formula; space group; system; measured; functional; remark; result
NaSr5Ca2MnMo7O32; P-4, No. 81; -; -; r2SCAN+rVV10; -; magnetic moment 0.00 μ_B/atom
Mg2ZnSe2S; Cmc21, No. 36; electron carriers; -; r2SCAN+SOC; -; "thermoelectric power (TEP) at 300 K with doping of 1e+18 per cubic centimetre -297 μV/K; thermoelectric power (TEP) at 300 K with doping of 1e+19 per cubic centimetre -123 μV/K; thermoelectric power (TEP) at 300 K with doping of 1e+20 per cubic centimetre -32 μV/K"
sodium chromium diphosphate; C2, No. 5; -; -; r2SCAN+U; -; calculated electronic band gap 3.15 eV
RbSnBr2Cl; I4/mcm, No. 140; -; -; r2SCAN+rVV10; -; "rubidium 4p occupation number per atom 6.0; normalized first moment of the occupied Rb 4p projected density of states about the VBM -11.91 eV; tin 5s occupation number per atom 1.9; normalized first moment of the occupied Sn 5s projected density of states about the VBM -6.26 eV; tin 5p occupation number per atom 1.5; bromine 4p occupation number per atom 5.5"
La6SnPbO4; Cmmm, No. 65; -; -; revTPSS; doubtful: it includes the strain energy of another functional's geometry; heat of formation -2.21 eV/atom
LaPd3Sb2; C2/m, No. 12; -; -; r²SCAN; -; "lanthanum 5d occupation number per atom 2.1; barycentre of the filled part of the La 5d band referenced to the Fermi energy -2.54 eV; lanthanum 4f occupation number per atom 0.2; barycentre of the filled part of the La 4f band referenced to the Fermi energy -1.82 eV; palladium 4d occupation number per atom 9.4; barycentre of the filled part of the Pd 4d band referenced to the Fermi energy -3.13 eV"
Cs5KH4F2; C2/m, No. 12; -; -; r2SCAN+D3(BJ)-ATM+SOC; -; "m_h* (harmonic average over directions) 1.115 mₑ; energy relative to the composition-weighted average of K3H2F and Cs3H2F in their Immm forms 12.76 meV/atom"
SnGe8Si3; Pmm2, No. 25; -; -; optB88-vdW; -; calculated energy separation between the highest filled and lowest empty states 0.000 eV
C27H27NO4; P1; -; -; r2SCAN+rVV10 shifted to the HSE06 gap; -; "refractive index n at 21° from [010] (λ = 589 nm) 1.69; index of refraction at 589 nm along a principal axis tilted 12° from a 1.82; real part of the refractive index for E ∥ c at 589 nm 1.86"
CdSiAsP; I212121, No. 24; -; -; r²SCAN; -; "largest squared electromechanical coupling factor for thickness-shear vibration 0.4 %; maximum e_31,f 0.16 C m⁻²; maximum piezoelectric energy-harvesting figure of merit (FOM) 0.2 GPa"
Mg2Bi; P4/nmm, No. 129; -; -; r2SCAN+rVV10; -; V/N 25.4 A^3/atom
Tl5Te2Br; I4/mcm, No. 140; -; -; HSE; -; "calculated smallest direct band-gap energy E_g,dir 0.32 eV; calculated SOC-corrected band gap 0.14 eV; calculated min. direct gap (incl. SOC) 0.14 eV"
Ti2MnSi2; P4/mbm, No. 127; -; -; r²SCAN; -; "plasma frequency ω_p 3.13 eV; rms electron group velocity at E_F 3.36 ×10⁵ m/s; resistivity–mean free path product (ρλ) 17.4 ×10⁻¹⁶ Ω m²; smallest intraband plasma frequency 3.07 eV; ħω_p (max) 3.15 eV; ρλ product along the best axis 17.1 ×10⁻¹⁶ Ω m²"
defect pyrochlore silver metaantimonate; -; -; band gap 2.3 eV (powder, spectroscopic ellipsometry); vdW-DF-cx; -; calculated electronic band gap 0.22 eV
InGa2NSb2; Cm; -; -; revTPSS; -; average DOS within approximately ±0.2 eV of the Fermi level 0.153 states/eV per atom
TiNbO4; I-4m2, No. 119; +2% uniaxial deformation along [001]; -; GGA-PBEsol; -; V/N 12.2 A^3/atom
Nb2Fe; I4/mmm; neutral Nb vacancy, 27-atom cell, Nb-rich; -; GGA-PBEsol; -; E_form 2.00 eV
MgY3C; Pm-3m, No. 221; -; -; HISS; -; calculated electronic band gap 0.00 eV
manganese metal; P4132, No. 213; -; Mn (I-43m): bulk modulus 131 GPa (powder, X-ray diffraction in a diamond anvil cell to 42 GPa); r²SCAN; -; compression modulus 69 GPa
ZrVNb2; Imm2, No. 44; -; -; r2SCAN+D3(BJ); -; calculated electronic band gap 0.00 eV
Mg4PdAl; -; (100) film, about 10 Å thick, with Cd for the outermost Mg; -; r²SCAN; -; average DOS within approximately ±0.2 eV of the Fermi level 0.391 states/eV per atom
P-phase sodium niobium oxide; -; -; formation enthalpy -1325 kJ/mol (rhombic, 298 K); PBE+D3; -; heat of formation -2.54 eV/atom
Ag2FeO4; Fddd; -; -; r²SCAN; -; site-averaged Fe spin moment (incl. induced contributions) 3.81 μ_B
thortveitite-type indium digermanate; C2/m, No. 12; neutral missing In atom, In-rich; -; r²SCAN; -; E_form 9.84 eV
3R-niobium disulphide; -; neutral missing Nb atom, Nb-rich; -; r2SCAN+rVV10; -; E_form 6.01 eV
RbKCO3; C2/c, No. 15; -; -; r²SCAN; -; "main component V_zz of the EFG tensor at Rb 6.98 ×10²¹ V/m²; η_Q(Rb) 0.10; magnitude of the Rb quadrupole coupling constant 22.5 MHz; Rb NQR frequency ν_NQR (highest line) 11.3 MHz; main component V_zz of the EFG tensor at K 0.62 ×10²¹ V/m²; η_Q(K) 0.52"
Sr2ZnAsN; P21/m, No. 11; temp. 600 K; -; r²SCAN; -; "κ_lat (a axis) 1.6 W/(m·K); lattice thermal conductivity κ_l in the b direction 2.5 W/(m·K); κ_ph ∥ c 1.3 W/(m·K)"
Li8Rh4O11; P1, No. 1; -; -; r²SCAN; -; "orbital-resolved DOS at E_F for Rh 4d (eV⁻¹ per Rh atom) 0.81; orbital-resolved DOS at E_F for O 2p (eV⁻¹ per O atom) 0.19"
Sr2Zn2Si3; Cmcm, No. 63; -; -; r²SCAN; -; "orbital-resolved DOS at E_F for Sr 4d (eV⁻¹ per Sr atom) 0.29; orbital-resolved DOS at E_F for Zn 3d (eV⁻¹ per Zn atom) 0.007; orbital-resolved DOS at E_F for Si 3p (eV⁻¹ per Si atom) 0.19"
Y6Cu4AgAu; I4/mmm, No. 139; -; -; GGA-PBEsol; -; heat of formation -0.35 eV/atom
MoAl3; C2/m; holes; -; HSE06+SOC; -; "maximum S²σ/τ at 300 K 6.8 ×10¹⁰ W/(m K² s); maximum S²σ/τ at 600 K 13 ×10¹⁰ W/(m K² s); maximum S²σ/τ at 900 K 14 ×10¹⁰ W/(m K² s)"
Sc3IrO6; R-3, No. 148; mobile holes (h⁺); -; r2SCAN+SOC; The holes are so heavy that they may hop rather than move in bands, which the calculation assumes; "thermoelectric power (TEP) at 600 K with doping of 1e+18 per cubic centimetre 827 μV/K; thermoelectric power (TEP) at 600 K with doping of 1e+19 per cubic centimetre 629 μV/K; thermoelectric power (TEP) at 600 K with doping of 1e+20 per cubic centimetre 430 μV/K; thermoelectric power (TEP) at 600 K with doping of 1e+21 per cubic centimetre 228 μV/K"